Calculated properties

Compound & Space group & System & Method & Result & experiment \\
\hline
YAlSe3 & Pm & - & HSE & calculated min. direct gap 2.48 eV; calculated energy gap including spin-orbit interaction 2.37 eV & - \\
P4O7Se & P-1 & - & HSE06+D3 & calculated min. direct gap 4.76 eV; density ρ 2.81 g cm⁻³; signed distance to the hull of all other phases (positive above) 90 meV/atom & - \\
CaFeV(P2O7)2 & P1 & - & HSE & calculated min. direct gap 2.61 eV & - \\
RbRu(NH3)6(ClO4)2Cl2 & R-3 & - & r2SCAN+rVV10 & calculated min. direct gap 0.95 eV & - \\
La2ZnNiS6 & P212121 & - & r2SCAN+rVV10 & calculated min. direct gap 1.20 eV & - \\
LiSO3Cl & C2/m & - & r2SCAN+rVV10 & calculated min. direct gap 5.14 eV & - \\
Cm(NO3)(OH)2 & P21 & - & HSE & calculated min. direct gap 5.00 eV; calculated energy gap including spin-orbit interaction 4.33 eV & - \\
ZnGa2GeN4 & Pmn21 & - & HSE & calculated min. direct gap 3.23 eV; calculated energy gap including spin-orbit interaction 3.23 eV & ZnGa2GeN4 (alloy, P63mc): band gap 3.02 eV \\
Al2Si2O7 & Aea2 & - & HSE & calculated min. direct gap 6.35 eV & - \\
C9H8MnO8 & P-1 & - & HSE & calculated min. direct gap 3.57 eV & - \\
TlPbCoCl5 & C2/c & - & HSE & calculated min. direct gap 4.13 eV; calculated energy gap including spin-orbit interaction 3.96 eV & - \\
Zn2CrN3 & Cmc21 & - & HSE & calculated min. direct gap 1.23 eV & - \\
Y3GaO6 & R-3 & no spin & r²SCAN & calculated min. direct gap 5.09 eV & Y3GaO6 (Cmc21): band gap 5.49 eV (powder, UV-visible absorption) \\
Cs2RbSb2Cl9 & P-3m1 & - & r2SCAN+rVV10 & calculated min. direct gap 2.51 eV; calculated energy gap including spin-orbit interaction 2.19 eV & - \\
CsWAsO6 & Ima2 & - & r²SCAN & calculated min. direct gap 2.96 eV; calculated energy gap including spin-orbit interaction 2.74 eV & - \\
C4H10N2 & P21/c & - & HSE & calculated min. direct gap 6.19 eV; calculated energy gap including spin-orbit interaction 6.16 eV & - \\
MgCr3O(PO4)3 & P21/m & - & HSE & calculated min. direct gap 3.40 eV & - \\
Cs2HgOsF6 & C2/m & - & r²SCAN & calculated min. direct gap 0.75 eV; calculated energy gap including spin-orbit interaction 0.77 eV & - \\
Na2HgSiSe4 & I-4 & - & r2SCANh & calculated min. direct gap 2.76 eV; calculated energy gap including spin-orbit interaction 2.56 eV; density ρ 4.38 g cm⁻³; signed distance to the hull of all other phases (positive above) 25 meV/atom & - \\
Sr3NiRhO6 & R-3c & - & HSE & calculated min. direct gap 1.53 eV & - \\
KMo2O4 & P-1 & - & HSE & calculated min. direct gap 1.58 eV; density ρ 5.09 g cm⁻³; signed distance to the hull of all other phases (positive above) 24 meV/atom & - \\
calcium disulfide (CaS2) & I4/mcm & - & HSE & calculated min. direct gap 3.07 eV; calculated energy gap including spin-orbit interaction 2.13 eV & - \\
ZnAuF3 & Pca21 & - & r²SCAN & calculated min. direct gap 0.94 eV & - \\
C7H10B2O5 & P-1 & - & HSE & calculated min. direct gap 4.63 eV; calculated energy gap including spin-orbit interaction 4.61 eV & - \\
BaRhAsO6 & P312 & - & HSE & calculated min. direct gap 1.88 eV & - \\
KCaRhH6 & F-43m & - & HSE & calculated min. direct gap 4.47 eV; calculated energy gap including spin-orbit interaction 4.22 eV; calculated spin-orbit-corrected direct band-gap energy 4.43 eV & - \\
digallium pentatelluride (Ga2Te5) & C2/m & - & HSE & calculated min. direct gap 1.22 eV; calculated energy gap including spin-orbit interaction 0.79 eV & Ga2Te5 (I4/m): smallest direct gap 1.36 eV (film, optical absorption corrected for scattering) \\
CuCoVO4(OH) & P212121 & - & HSE & calculated min. direct gap 2.78 eV & - \\
ordered AgTa0.5Nb0.5O3 & P4/mmm & - & r²SCAN & calculated min. direct gap 2.04 eV; calculated energy gap including spin-orbit interaction 1.85 eV & - \\
fluorite-type manganese(II) fluoride & - & - & HSE & calculated min. direct gap 5.30 eV & MnF2 (rutile, P42/mnm): band gap 9.0 eV \\
C20H10Br2N2 & C2/c & - & r2SCAN+rVV10 & calculated min. direct gap 1.75 eV & - \\
K5AuO2I2 & Pbam & - & HSE & calculated min. direct gap 3.45 eV; calculated energy gap including spin-orbit interaction 3.36 eV; calculated spin-orbit-corrected direct band-gap energy 3.39 eV & - \\